* FeSeO [#14]: HSE V/N 12.1 Å³/atom
* HfGeSi$_{2}$O$_{8}$ [#119]: SevenNet-l3i5+D3(BJ) (machine-learned potential) V/N 10.2 Å³/atom
* Zn$_{2}$Ru$_{2}$O$_{5}$ [#31]: r²SCAN V/N 11.3 Å³/atom
* KLaO$_{2}$ [#194]: r²SCAN V/N 18.7 Å³/atom [lab value: KLaO2 (R-3m): volume 18.49 Å³/atom (diffraction)]
* K$_{2}$YGaI$_{6}$ [#146]: r²SCAN+rVV10 V/N 43.0 Å³/atom
* Pd$_{2}$Ga [#62]: r²SCAN V/N 14.6 Å³/atom [lab value: volume 14.43 Å³/atom (295 K, diffraction)]
* Zn2In2S5 [R3m]: optB86b-vdW V/N 22.1 Å³/atom [lab value: volume 22.00 Å³/atom (diffraction)]
* Cu$_{3}$BS$_{4}$ [#121]: r²SCAN V/N 15.7 Å³/atom
* SrY5Bi6 [C2/m]: r²SCAN+rVV10 V/N 32.2 Å³/atom
* C14H12Cl2Cu2N6 [C2/c]: r²SCAN+rVV10 V/N 9.9 Å³/atom
* Mg$_{6}$AlS$_{8}$ [#225]: r²SCAN V/N 18.4 Å³/atom
* AlB2N3 [P3m1], +0.5% uniaxial strain along [11-20]: r²SCAN V/N 7.4 Å³/atom
* TiOsFeAl [F-43m]: OFR2 V/N 13.2 Å³/atom
* Ta6MoRh [Cmmm]: SevenNet-l3i5 (machine-learned potential) V/N 17.5 Å³/atom
* KCdPuBr$_{6}$ [#163]: r²SCAN+rVV10 V/N 35.1 Å³/atom
* Sr2Rh4AuSb3 [P-4m2]: r²SCAN V/N 21.7 Å³/atom
* Mn$_{2}$Nb$_{5}$ [#166]: GGA-PBEsol V/N 15.4 Å³/atom
* BaMn(PO$_{4}$)F$_{2}$ [#14]: r²SCAN+U V/N 13.2 Å³/atom
* TaNb$_{2}$Te$_{2}$Se$_{4}$ [#156]: r²SCAN+rVV10 V/N 24.9 Å³/atom
* eta-AuSn$_{4}$ [#68]: r²SCAN+D3 V/N 25.0 Å³/atom [lab value: AuSn4 (Aea2): volume 24.84 Å³/atom (diffraction)]
* Ca$_{2}$SiO$_{4}$ [#70]: HSE V/N 13.2 Å³/atom [lab value: Ca2SiO4 (P21/c): volume 12.36 Å³/atom (diffraction)]
* SrZrSi2O7 [C2], +2% biaxial strain in the (001) plane: GGA-PBEsol V/N 13.1 Å³/atom [lab value: unstrained SrZrSi2O7 (P21/c): volume 13.28 Å³/atom (295 K, diffraction)]
* C$_{20}$H$_{16}$Br$_{2}$ [#2], at 4.5 GPa: r²SCAN+D3(BJ)+SOC V/N 8.4 Å³/atom [lab value: C20H16Br2 (P-1) at ambient pressure: volume 10.60 Å³/atom (133 K, diffraction)]
* MoWCo4Ni2 [Cmmm], +2.4% biaxial strain in the (010) plane: EAM (force field) (remark: doubtful: it relaxed to a cell whose proportions differ from the given one's by over 8%) V/N 12.2 Å³/atom
* NiSc$_{2}$O$_{4}$ [#36]: r²SCAN+U V/N 10.4 Å³/atom
* Pd₂Si₂U [I4/mmm, #139]: GGA-PBEsol V/N 16.4 Å³/atom [lab value: volume 17.67 Å³/atom (diffraction)]
* ordered YAl$_{1.5}$In$_{0.5}$N$_{3}$ [#1]: GGA-PBEsol V/N 13.3 Å³/atom
* Pb(NH$_{3}$)$_{2}$Br$_{2}$ [#12]: r²SCAN+rVV10 V/N 16.6 Å³/atom
* ordered TaNbSe$_{1.5}$S$_{1.5}$ [#6]: r²SCAN V/N 19.4 Å³/atom
* Ba3Al2GeSi [C2/m]: GGA-PBEsol V/N 30.7 Å³/atom
* Ti$_{3}$S [#63]: PET-OMAD-S (machine-learned potential) V/N 14.6 Å³/atom
* Hf$_{2}$ZrVMn$_{2}$Si$_{4}$ [#8], +0.8% uniaxial strain along [010]: r²SCAN V/N 15.2 Å³/atom